{"formula": "P63/mmc Cr2AlC(0001) on Pnma PbBi2S4(100)", "xc": "r2SCAN+rVV10", "shortest distance across [Å]": 2.21}
{"formula": "tetragonal CrTi2N3", "sg": "I4/mmm", "case": "(001) biaxial strain, ε = -1.5%", "xc": "DFT-PBEsol", "computed band gap [eV]": 0.00}
{"formula": "tetragonal ordered Cs1.5Rb0.5N3Cl", "sg": "P4", "xc": "PET-OMat-S (machine-learned potential)", "lowest optical phonon at the zone centre (negative if imaginary) [cm⁻¹]": -70.19}
{"formula": "trigonal cobalt(II) iodate", "sg": "P3", "xc": "r2SCAN+U", "computed band gap [eV]": 3.23, "experiment": "Co(IO3)2 (P21): band gap = 3.7 eV (powder, optical absorption edge)"}
{"formula": "Heusler GaTiFe2", "xc": "DFT (r2SCAN)", "unscreened plasma energy of free electrons [eV]": 4.17, "lowest plasmon [eV]": 16.04, "sunlight absorbed by an opaque piece [%]": 44, "daylight through a 10 nm film [%]": 23, "mean interband ε2 from 800 to 2500 nm": 29}
{"formula": "monoclinic C8H6CdClN3O3S", "sg": "P2_1", "xc": "r2SCAN+rVV10 shifted to the HSE06 gap", "onset of direct absorption at 1 per μm [eV]": 5.28, "computed onset above band gap [eV]": 0.01, "onset of direct absorption at 10 per μm [eV]": 5.44, "direct absorption at 589 nm [per μm]": 0.00, "efficiency of an ideal solar cell 0.5 μm thick by direct absorption [%]": 0.0}
{"formula": "hexagonal diamond silicon", "sg": "P6_3/mmc", "xc": "hybrid DFT (HSE06)", "computed least direct gap [eV]": 1.71, "experiment": "Si (Fd-3m): smallest direct gap = 3.4 eV (300 K)"}
{"formula": "tetragonal Cu2AgTlF8", "sg": "I422", "xc": "r2SCAN+U", "net magnetic moment [μB/atom]": 0.00}
{"formula": "triclinic Pd6NiAg3Se8", "sg": "P1", "xc": "DFT (r2SCAN)", "bulk modulus [GPa]": 71}
{"formula": "trigonal ordered Ga0.875Al0.125S", "sg": "P3m1", "case": "uniaxially strained by -1% along [11-20]", "xc": "rVV10", "remark": "without LO-TO splitting", "highest zone-center phonon frequency [cm-1]": 439}
{"formula": "enargite-type copper selenophosphate", "xc": "the study of doping limits (r2SCAN, against HSE06's band edges)", "p-type doping limit above the valence-band top [eV]": -1.00, "n-type doping limit below the conduction-band bottom [eV]": 0.59}
{"formula": "Na3Mg2TcO6", "sg": "C2/m", "xc": "DFT (r2SCAN)", "nearest neighbours (Tc–O) [Å]": 1.96, "nearest neighbours (Mg–O) [Å]": 2.09, "nearest neighbours (Na–O) [Å]": 2.33}
{"formula": "tetragonal InRh2Gd", "sg": "P4/mmm", "xc": "DFT (r2SCAN)", "interband ε2 (3 eV)": 10, "interband ε2 (5 eV)": 9.0}
{"formula": "tetragonal Ag5La4Ca", "sg": "P4/mmm", "xc": "DFT (r2SCAN)", "bulk modulus [GPa]": 50}
{"formula": "orthorhombic ordered Ga0.5Al0.25In0.25P", "sg": "Amm2", "xc": "DFT (r2SCAN)", "lowest optical phonon at the zone centre (negative if imaginary) [cm⁻¹]": 67.59}
{"formula": "tetragonal CuPd2Ti", "sg": "P4/mmm", "xc": "DFT (r2SCAN)", "states at the Fermi level [per eV per atom]": 0.44}
{"formula": "olivine-type Mg2SiSe4", "xc": "hybrid DFT (HSE06)", "computed band gap [eV]": 3.08}
{"formula": "amorphous Ni54Pt28Al18", "xc": "DFT (r2SCAN)", "remark": "a learned potential made the glass", "density [g/cm³]": 12.030, "mean coordination": 12.03, "mean bond length [Å]": 2.588, "formation energy [eV/atom]": -0.279}
{"formula": "CaAg2Au10", "sg": "Fmmm", "xc": "DFT (r2SCAN)", "colour CIELAB (L*)": 85, "colour CIELAB (a*)": 4, "colour CIELAB (b*)": 17, "colour CIELAB (C*)": 18}
{"formula": "tetragonal BiTe3", "sg": "P4/mmm", "xc": "DFT (r2SCAN)", "lowest optical phonon at the zone centre (negative if imaginary) [cm⁻¹]": 40.55}
{"formula": "tetragonal Al3Pt12W", "sg": "P4/mmm", "xc": "DFT (r2SCAN)", "states at the Fermi level [per eV per atom]": 0.49}
{"formula": "orthorhombic perovskite lanthanum indate", "xc": "revPBE", "computed least direct gap [eV]": 2.67}
{"formula": "(111)-oriented orthorhombic ZnRb2H4 surface", "sg": "Pnma", "xc": "DFT (r2SCAN)", "surface energy [J/m2]": 0.27}
{"formula": "triclinic Ga13Fe11O32", "sg": "P-1", "xc": "r2SCAN+U", "energy above hull [meV/atom]": 16, "density [g/cm³]": 5.74}